monoclinic SnPtS₂Te₂ [P2/m, monoclinic] was studied in r2SCAN+D3(BJ) (remark: without LO-TO splitting), where its top optical phonon equals 315 cm-1. Within DFT (r2SCAN), triclinic TaTeO₅ [P1, triclinic] is found to have a non-polar reference's energy above the crystal of 74.2 meV/atom. Cs2SiCl5Br [I4mm] was studied in DFT (LDA), where its theoretical band gap equals 2.76 eV. Within DFT (r2SCAN), tetragonal NbPtAuZn [P4mm, tetragonal] is found to have an absorption of a small sphere in water (400 to 700 nm) of 17 μm²/μm³ and an absorption of a small sphere in water (700 to 1350 nm) of 4.5 μm²/μm³. Within r2SCAN+rVV10, orthorhombic Sr₃In₂Bi₃ [Cmcm, orthorhombic] is found to have a mean Bader charge (Sr) of 1.35 e, a mean Bader charge (In) of -0.32 e and a mean Bader charge (Bi) of -1.14 e. Within hybrid DFT (HSE06), trigonal Li₂SrPbSb₂ [P3̄m1, trigonal] is found to have a theoretical least direct gap of 1.20 eV, a theoretical band gap with spin-orbit coupling of 0.23 eV and a theoretical least direct gap with spin-orbit coupling of 0.34 eV. rhombohedral Y₈SbAs₃Te₄ [R3̄m, rhombohedral] was studied in r2SCAN+rVV10, where its colour CIELAB (L*) equals 58, its colour CIELAB (a*) equals 0.00, its colour CIELAB (b*) equals -7 and its colour CIELAB (C*) equals 7. Ba2IrOs3O12 [C2] was studied in DFT (r2SCAN), where its cohesive energy equals 5.46 eV/atom, its density equals 7.88 g/cm³ and its formation energy with spin-orbit coupling equals -1.600 eV/atom. Within r2SCAN+U+rVV10, CsNiInCl6 [P312] is found to have a site moments (Ni) of 1.69 μB and a site moments (Cl) of 0.04 μB. Within DFT (r2SCAN), rhombohedral SrIrCuZn [R3m, rhombohedral] is found to have a shear modulus of 29.7 GPa, a Young's modulus of 78.4 GPa, a Poisson ratio of 0.32, a density of 8.00 g/cm³, a hydrostatic bulk modulus of 68.4 GPa and a universal anisotropy index of 3.0. Within DFT (r2SCAN), tetragonal NaLiS [P4/nmm, tetragonal] (300 K) is found to have a cubic forces at classical thermal displacements percent of harmonic of 21, a four phonon percent of heat carrying phonons scattering of 20 and a tunnelling percent of conductivity of 5. Within r2SCAN+U+rVV10, triclinic KBiMn₂Cl₈ [P1̄, triclinic] is found to have a distance to the next valence band of its spin of 0.12 eV. Within hybrid DFT (HSE06), orthorhombic NaNd₂CuS₄ [Cmcm, orthorhombic] (remark: 4f levels left out) is found to have a theoretical least direct gap of 1.89 eV. Within DFT (r2SCAN), tetragonal Ca₂Al(SO₄)₂ClF₂·4H₂O [I4/m, tetragonal] is found to have a hole mass (in the ab plane) of 20 m_e. Experiment gives SnSe2 (P-3m1) a thermal conductivity of 6.9 W/(m K) (single crystal, in the basal plane, 300 K, laser flash) and a thermal conductivity of 0.9 W/(m K) (single crystal, along c, 300 K, laser flash). Within r2SCAN+rVV10, 4H-stannic selenide (300 K) is found to have a lattice thermal conductivity (a) of 9.7 W/(m K), a lattice thermal conductivity (b) of 9.7 W/(m K) and a lattice thermal conductivity (c) of 1.5 W/(m K). monoclinic CaGa₂GeO₆ [C2/c, monoclinic] was studied in DFT (r2SCAN), where its energy above hull equals 91 meV/atom, its cohesive energy equals 5.12 eV/atom and its density equals 4.46 g/cm³. Within r2SCAN+U+rVV10, monoclinic TlAgCo₂Cl₆ [C2/c, monoclinic] is found to have an energy of formation of -0.95 eV/atom. Within DFT (r2SCAN), Mg substituting for In (next to 1 As and 3 Sb) in In2Al4AsSb5 [P1] (1 in 4) is found to have a lattice constant a of 4.281 Å, a lattice constant b of 7.289 Å, a lattice constant c of 11.66 Å, a mean distance from the doped site to its 4 nearest neighbours of 2.755 Å and a change in volume per atom of -0.736 %. Within hybrid DFT (HSE06), monoclinic silver fluorosulfonate (AgSO₃F) [P2₁, monoclinic] is found to have a theoretical band gap of 4.39 eV. Within DFT (r2SCAN), alpha-tricalcium dinitride is found to have a volume of 18.5 Å³/atom. Within r2SCAN+D3(BJ), a Hᵢ⁰ center in monoclinic AsOF [P2₁, monoclinic] (36 atoms/cell) is found to have a net spin moment of the cell of 1 μB and a largest spin moment on one atom of 0.421 μB. Within DFT (r2SCAN), rhombohedral YSc₂N [R3̄m, rhombohedral] is found to have an interband ε2 (0.5 eV) of 55, an interband ε2 (0.75 eV) of 36, an interband ε2 (1 eV) of 32, an interband ε2 (1.25 eV) of 24, an interband ε2 (1.5 eV) of 14 and an interband ε2 (2 eV) of 9.8. Within r2SCAN+rVV10, PbTcCl6 [C2/m] is found to have a sizes of spin moments (with spin-orbit coupling, Tc) of 2.00 μB. The (112̄0) face of trigonal WFeP₈ [P3̄1c, trigonal] (P termination above P and P) was studied in DFT (r2SCAN), where its surface energy equals 1.31 J/m2.